Calculated properties

PBEsol run on FePu2 [P-62m] (remark: doubtful) finished: magnetization M = 3.1 μB/atom
r2SCAN0 run on gupeiite (triiron silicide) finished: Fe spin moment = 3.09 Bohr magnetons [measured: ordered moment 2.4 μB (for Fe)]
r²SCAN run on ordered Mg0.5Cd0.5Te [Pm] (remark: signs depend on the cell's orientation) finished: second-order NLO tensor element d33 = 29.4 pm/V, second-order NLO tensor element d12 = 18.6 pm/V, second-order NLO tensor element d32 = -17.2 pm/V, second-order NLO tensor element d11 = -7.31 pm/V, second-order NLO tensor element d31 = -6.59 pm/V, second-order NLO tensor element d13 = -0.27 pm/V
r²SCAN run on In2AuCuS4 [Fmm2] (remark: signs depend on the cell's orientation) finished: second-order NLO tensor element d31 = -39.6 pm/V, second-order NLO tensor element d33 = 24.0 pm/V, second-order NLO tensor element d32 = 22.9 pm/V